Calculated properties

At the DFT-r2SCAN level, Al₆Mn₆Y [Imm2] shows a maximum spin moment within an atomic sphere of 3.14 μB and an energy of the lowest competing magnetic order relative to the lowest altermagnetic order of -28 meV per magnetic atom. Measurements on GaFeMnV (alloy, disordered L2_1-type Heusler, Fe/Mn mixed 50:50, Fm-3m) find a saturation moment per atom of 0.23 μB (5 K, isothermal magnetization). According to DFT-r2SCAN, GaFeMnV [F4̄3m] has a highest magnetic moment on any atom of 3.43 μB, a μ_0M of 0.96 T and a Fermi-level spin polarization magnitude of 26 %. At the DFT-r2SCAN level, Mo₈W₃Ta [Cmmm] shows an ε_1 at 633 nm of 0.13 and an ε_2 at 633 nm of 30. According to r2SCAN+rVV10, Na3Y2USe6 [C2/m] has an average Bader volume of Na of 9.6 Å³, an average Bader volume of Y of 15.2 Å³, an average Bader volume of U of 22.2 Å³ and an average Bader volume of Se of 37.9 Å³. At the DFT-r2SCAN level, YbCmO₄ [R3̄m] shows a product of resistivity and electron mean free path along the least favourable axis of 41.1 ×10⁻¹⁶ Ω m² and a spin polarization of the current of 100 %. At the DFT-r2SCAN level, RhMnYSi₂ [I4̄m2] shows a first-neighbor distance r(Si–Si) of 2.39 angstrom, a minimum Mn–Si interatomic distance of 2.43 angstrom, a minimum Rh–Si interatomic distance of 2.43 angstrom and a minimum Y–Si interatomic distance of 3.05 angstrom. According to r2SCAN+rVV10 shifted to the HSE06 gap, ordered CdSnAs₀.₅P₁.₅ [C2] has a calculated offset of the absorption onset above the band gap of 0.13 eV, an energy at which direct absorption first reaches 10 per micrometre of 2.17 eV, an α at 589 nm (direct transitions only) of 8.8 per μm and an ideal solar cell efficiency for a 0.5 μm thick absorber with direct absorption only of 27.6 %. At the DFT-r2SCAN level, AgRh₄Hf₃ [R3̄m] shows a L* value of 70, a CIE 1976 a* coordinate of 3, a CIE b* of -2 and a chroma C* of 4. Measurements on NbO2 (I41/a) find a band gap of 0.88 eV. According to GW (G0W0 from r2SCAN), NbO₂ [P2₁/c] has a calculated min. direct gap of 1.24 eV, a renormalisation factor Z at the valence-band maximum of 0.69, a quasiparticle weight at the conduction band minimum of 0.73, a calculated E_gap with SO coupling of 0.88 eV and a calculated SOC-corrected minimum direct gap of 1.24 eV. At the DFT-r2SCAN level, GaMoHf₂ [P4/mmm] shows a formation energy per atom of -0.4 eV per atom. At the DFT-HSE06 level, NpY₂Cs₂S₆ [C2/m] shows a calculated min. direct gap of 3.04 eV. According to DFT-r2SCAN, ordered SnS₀.₈Te₀.₂ [R3̄m] has a lowest zone-center optical phonon frequency (negative if imaginary) of -82.30 cm⁻¹.